Simulation summary

At the LDA level, K8SnSi3O12 (Pm) shows a conduction-band effective mass of 0.53 mₑ. At the r²SCAN+D3(BJ) level, ZnSc2O4 (Fd-3m) shows a bulk modulus B of 168 GPa. At the PBEsol level, MgCu2-type ZrW₂ (+1% biaxial strain in the (110) plane) shows an electronic DOS in a window of about ±0.2 eV centered on the Fermi energy of 0.463 states/eV per atom, a free-carrier plasma energy averaged over all directions of 4.645 eV, a product of resistivity and electron mean free path, averaged over directions of 14.40 10⁻¹⁶ Ω m², a strain-induced change in total energy of 4.019 meV atom⁻¹ and an avg. in-plane stress (+ = tension) of 3.506 GPa. At the LDA level, Al2V2Re2O15 (R-3m) shows a ρ_calc of 3.93 g/cm^3. At the a fit to the RPA's screening (on r²SCAN's bands) level, Cs₂LiSbBr₆ (Fm-3m) shows a screening wavenumber of 1.16 Å⁻¹. According to PBE, scheelite thorium germanate has an atomic volume of 13.0 Å³/atom. As measured, ThGeO4 (I41/amd) has a volume of 14.24 Å³/atom (diffraction). According to PBE, Sn₂GeO₆ (P4₂/mnm) has a ΔH_f of -1.58 eV/atom. According to r2SCAN, rock-salt cadmium sulfide has a m_h* along the heaviest direction of 0.52 mₑ, a vertical energy spacing from the valence band edge to the next band below of 0.00 eV, a minimum vertical separation between the two lowest conduction bands near the CBM of 5.00 eV and a smallest energy separation to the next band among states near the valence band maximum of 0.00 eV. Experimentally, CdS (P63mc) has a hole mass of 0.8 m_e (density-of-states).